Calculated properties

Crystal & Symmetry & Case & Method & Remark & Theoretical band gap [eV] & expt. \\
\hline
delafossite LaCuO$_{2}$ & R-3m & biaxially strained by +0.8% in the (10-10) plane & DFT-HSE06 & - & 3.87 & - \\
Li$_{2}$AcInSe$_{3}$S & Cm & - & r²SCAN+D3(BJ)-ATM+SOC & - & 2.42 & - \\
Mn$_{2}$Ta$_{9}$S$_{6}$ & P-62m & - & DFT-r2SCAN & - & 0.00 & - \\
In3NSb2 & P3m1 & - & DFT-HSE06 & - & 0.00 & - \\
SrVF6 & R-3m & no spin & DFT-PBEsol & - & 0.00 & - \\
Y$_{3}$Pd$_{4}$As$_{4}$ & Immm & in the Y$_{3}$Co$_{4}$As$_{4}$ lattice & vdW-DF3-opt2 & - & 0.00 & - \\
La4Ce3NdN8 & R-3m & - & DFT-HSE06 & 4f levels left out & 0.00 & - \\
MgMnCm$_{2}$O$_{6}$ & P2$_{1}$/c & - & DFT-HSE06 & - & 3.83 & - \\
wurtzite BeO & P6$_{3}$mc & biaxially strained by -2% in the (10-10) plane & DFT (LDA) & - & 8.19 & unstrained BeO (wurtzite, P63mc): band gap 10.6 eV \\
Ba$_{2}$La$_{2}$Se$_{5}$ & Cmce & - & DFT-HSE06 & - & 2.13 & - \\
Ba$_{2}$CuAsO & P2$_{1}$/m & - & DFT-HSE06 & - & 1.20 & - \\
Ca$_{3}$Ge$_{2}$P$_{4}$ & P2$_{1}$/c & - & DFT-r2SCAN & - & 1.00 & - \\
CO$_{2}$ & Pbcn & 8 GPa & B1WC & - & 8.50 & - \\
Rb$_{3}$Np$_{2}$O$_{5}$F$_{2}$ & I4/mmm & - & DFT-HSE06 & - & 2.63 & - \\
Rb2NaIrO6 & Fm-3m & - & GW (G0W0 from r²SCAN) & - & 1.71 & - \\
BaH(OH) & Pnma & - & G0W0 with spin-orbit coupling & - & 6.06 & - \\